First-principles data

DFT-HSE06 gives LaAlP₂O₆ [R-3m] a calculated direct gap Eg,dir of 4.351 eV and an orientationally averaged effective hole mass (harmonic average) of 1.644 m0.
DFT-r2SCAN gives Cd₄SSe₂Te [P-4m2] (-1% uniaxial strain along [001]) a calculated direct gap Eg,dir of 0.960 eV.
DFT-HSE06 gives palmierite-type Ba₃Nb₂O₈ (+0.5% biaxial strain in the (0001) plane) a calculated direct gap Eg,dir of 6.219 eV.
DFT-HSE06 predicts that PoSe₂ [R-3m] has a calculated direct gap Eg,dir of 0.826 eV.
vdW-DF-cx gives C₁₀H₈BrN₃O₂ [P2₁/m] a calculated direct gap Eg,dir of 2.388 eV.
DFT-HSE06 predicts that Sr₃Sc₂Ag₂O₅Se₂ [I4/mmm] has a calculated direct gap Eg,dir of 2.340 eV. In the lab, it shows a band gap of 2.4 eV (polycrystal, 295 K, diffuse reflectance).
DFT-HSE06 predicts that SrPb2SnTe4 [P4/mmm] (+1.5% shear strain between [110] and [001]) has a calculated direct gap Eg,dir of 1.218 eV and an orientationally averaged effective hole mass (harmonic average) of 0.177 m0.
DFT-HSE06 gives CdMgSe₂ [P4/mmm] (on the lattice of CdMgS2) (remark: doubtful) a calculated direct gap Eg,dir of 1.818 eV.
DFT-HSE06 predicts that KNa₄Br₅ [R-3m] has a calculated direct gap Eg,dir of 5.307 eV.
DFT-r2SCAN gives PbTiAs₂O₈ [C2/m] (on the lattice of BaTiAs2O8) a calculated direct gap Eg,dir of 2.947 eV.
HSE06@PBE gives Hf3ZrO8 [P-4m2] a calculated direct gap Eg,dir of 6.418 eV.
r²SCANh predicts that 2H-chromium disulfide [P6₃/mmc] (+1.8% shear strain between [11-20] and [0001]) has a calculated direct gap Eg,dir of 1.568 eV.
DFT-PBEsol gives indium oxide [P6₃/mmc] (at 4 GPa) a calculated direct gap Eg,dir of 1.180 eV. In the lab, In2O3 (cubic bixbyite, Ia-3) at ambient pressure shows a band gap of 2.9 eV.
DFT-HSE06 gives ZnSnSSe [P6₃mc] a calculated direct gap Eg,dir of 1.436 eV.
DFT-HSE06 gives chalcopyrite AgAlSe2 [I-42d] (-0.8% uniaxial strain along [110]) a calculated direct gap Eg,dir of 2.359 eV, a median optical transition energy of 6.626 eV, a ΔE vs. the undeformed cell of 0.302 meV atom⁻¹ and a uniaxial stress (tension positive) of -0.455 GPa. As measured, unstrained AgAlSe2 (chalcopyrite, I-42d) has a band gap of 2.55 eV.
HSE12 gives CdHg₃S₄ [P-43m] (on the lattice of MgHg3S4) a calculated direct gap Eg,dir of 1.174 eV.
DFT-PBEsol predicts that 2H-barium nickelate [P6₃/mmc] (-1% uniaxial strain along [0001]) has a calculated direct gap Eg,dir of 1.146 eV.
optB88-vdW predicts that Sr₂HfPtO₆ [C2/m] (-1.5% biaxial strain in the (001) plane) has a calculated direct gap Eg,dir of 1.877 eV.
RS-DDH+SOC predicts that NaSr₂LaS₄ [P2/m] has a calculated direct gap Eg,dir of 3.130 eV.
DSH gives YScInN₃ [I4mm] a calculated direct gap Eg,dir of 1.922 eV.
rVV10 gives silver tetrachloroaurate [C2/c] (-2% biaxial strain in the (001) plane) a calculated direct gap Eg,dir of 0.399 eV.
mTASK predicts that GaAl₃P₃As [P3m1] has a calculated direct gap Eg,dir of 2.782 eV.
HSE12 predicts that wurtzite magnesium selenide has a calculated direct gap Eg,dir of 3.979 eV. Experiment gives MgSe (zinc blende, F-43m) a band gap of 4.05 eV (300 K).
GW (G₀W₀@HSE06) predicts that NaH3N3C3O3Cl [R3m] (-1.5% biaxial strain in the (0001) plane) has a calculated direct gap Eg,dir of 8.968 eV.